DFT results

Formula & Symmetry & Case & experiment & Functional & Remark & Highest optical phonon frequency at Γ [cm-1] \\
\hline
ordered SnS$_{0.25}$Se$_{0.25}$Te$_{0.5}$ & Pm & - & - & rVV10 & without LO-TO splitting & 239 \\
C10H8Br2Cl2N2Pt & P-1 & - & - & PET-MAD-S 1.6+D3(BJ) (machine-learned potential) & without LO-TO splitting & 3209 \\
ordered Ba$_{0.75}$Ca$_{0.25}$Se & P4/mmm & -1.5% uniaxial deformation along [110] & - & r2SCAN meta-GGA & without LO-TO splitting & 189 \\
Cu$_{3}$VS$_{3}$Te & R3m & - & - & LDA+U & without LO-TO splitting & 456 \\
Sn$_{7}$C$_{3}$ & Imm2 & - & - & r2SCAN meta-GGA & without LO-TO splitting & 614 \\
GaAs & I4mm & - & GaAs (F-43m): highest zone-centre phonon 268.2 cm⁻¹ (far-infrared ellipsometry) & GAM & without LO-TO splitting & 214 \\
GaHfF$_{5}$ & C2/c & - & - & r2SCAN meta-GGA & has imaginary modes; without LO-TO splitting & 627 \\
Al2In2PAsSb2 & Fmm2 & +2% uniaxial strain along [100] & - & HSE06 hybrid DFT & without LO-TO splitting & 352 \\
La$_{2}$AgMg & Amm2 & keeping the Sr$_{2}$AgMg lattice & - & SevenNet-l3i5 (machine-learned potential) & without LO-TO splitting & 158 \\
Ru$_{2}$WNbTa$_{2}$ & Cmmm, No. 65 & at 15 GPa & - & HSE06 hybrid DFT & without LO-TO splitting & 269 \\
YRh & P6$_{3}$/mmc & - & - & MACE-MPA-0 (machine-learned potential) & without LO-TO splitting & 153 \\
Mg$_{4}$LaY & F$\bar{4}$3m & -4.5% equibiaxial strain in (110) & - & r2SCAN meta-GGA & without LO-TO splitting & 352 \\
SrB$_{2}$S$_{4}$ & Cccm & - & - & r2SCAN meta-GGA & without LO-TO splitting & 794 \\
CdPb$_{2}$S$_{3}$ & Immm & keeping the MgPb$_{2}$S$_{3}$ lattice & - & MACE-MPA-0 (machine-learned potential) & without LO-TO splitting & 223 \\
SnPb$_{3}$O$_{4}$ & I4mm & - & - & DFT (PBEsol) & doubtful: it relaxed to a cell whose proportions differ from the given one's by over 8%; without LO-TO splitting & 483 \\
As$_{3}$BN$_{4}$ & P$\bar{4}$3m & keeping the In$_{3}$BN$_{4}$ lattice & - & SevenNet-0 (machine-learned potential) & without LO-TO splitting & 761 \\
Si5GeSn4 & I-4m2 & at 4 GPa & - & PET-OMat-S (machine-learned potential) & without LO-TO splitting & 371 \\
MoNiAl$_{2}$ & Fm$\bar{3}$m & +1% equibiaxial strain in (001) & - & DFT (PBEsol) & without LO-TO splitting & 326 \\
Ta$_{2}$WN$_{3}$ & P$\bar{6}$2c & - & - & r2SCAN meta-GGA & without LO-TO splitting & 684 \\
ordered Cs$_{0.5}$Rb$_{0.5}$CaP & P4mm & - & - & PET-OMat-S (machine-learned potential) & without LO-TO splitting & 234 \\
ordered Mg$_{0.875}$Zn$_{0.125}$ & Fm$\bar{3}$m & - & - & SOGGA & without LO-TO splitting & 283 \\
Pd$_{2}$Cu$_{2}$Zn & I4/mmm & keeping the Pd$_{2}$Au$_{2}$Zn lattice & - & HSE06 hybrid DFT & without LO-TO splitting & 156 \\
Ba2InAlSe5 & Cmc21 & - & - & r²SCAN+rVV10 & without LO-TO splitting & 406 \\
ZnCr$_{2}$SnO$_{6}$ & R3 & - & - & r²SCAN+U & without LO-TO splitting & 660 \\